clinoenstatite (MgO3Si), silicon vacancy, site 4e at 0.46 0.16 0.25 | r2SCAN with HSE06 band edges (remark: further charges may be stable) | zero-phonon line (ZPL) for electron capture at q = 0: 3.49 eV | relaxation energy for electron capture in charge state 0: 3.73 eV | avg. phonon energy (e⁻ capture at q = 0): 63 meV | lower bound on the Huang–Rhys factor S for electron capture in charge state 0: 59.0 | classical CC-diagram barrier to nonradiative electron trapping by a defect of charge 0: 0.00 eV
Cs2CrCl5·4H2O [C2/c] | r2SCAN+U | valence-band effective DOS at room temperature: 7.5e+20 cm⁻³ | energy separation to the next valence band of the same spin: 0.00 eV | E_VBM − E_VBM(opposite spin): 0.30 eV
CuInS2 [R3m], electrons | HSE06 + spin-orbit coupling | Seebeck coefficient at 600 K and a carrier concentration of 1e+18 cm⁻³: -41 μV K⁻¹ | Seebeck coefficient at 600 K and a carrier concentration of 1e+19 cm⁻³: -72 μV K⁻¹ | Seebeck coefficient at 600 K and a carrier concentration of 1e+20 cm⁻³: -61 μV K⁻¹
Cd4F10Li [C2/m] | DFT-r2SCAN | electron density-of-states effective mass: 11 m0 | NC (300 K): 9.4e+20 cm⁻³ | ΔE to next CB (same spin): 2.36 eV | exchange splitting between the conduction band minima of the two spin channels: 2.37 eV | hole effective mass mp*: 6.4 m0 | m*_DOS,h: 12 m0
Bi6O8S [R-3] | DFT-r2SCAN | calculated energy band gap: 2.39 eV
guanajuatite (Bi2Se3) | r2SCAN+rVV10 | B: 28.3 GPa [experimental value: Bi2Se3 (rhombohedral tetradymite, R-3m): bulk modulus 53 GPa (300 K, high-pressure powder XRD)]
C12H12Br3N2Sb [P-1] | r2SCAN+rVV10 | mean N Bader volume: 14.6 Å3 | mean H Bader volume: 6.3 Å3 | mean C Bader volume: 10.5 Å3 | mean Sb Bader volume: 20.4 Å3 | mean Br Bader volume: 39.5 Å3
PaRb3S6U2 [C2/m] | r2SCAN+rVV10 | electronic DOS at the Fermi energy: 0.43 per eV per atom